Ionization energy
- phosphorus: 1012 kJ/mol
- sulfur: 1000 kJ/mol
- chlorine: 1251 kJ/mol
- argon: 1521 kJ/mol
- potassium: 419 kJ/mol
- calcium: 590 kJ/mol
- scandium: 633 kJ/mol
- titanium: 659 kJ/mol
- vanadium: 651 kJ/mol
- chromium: 653 kJ/mol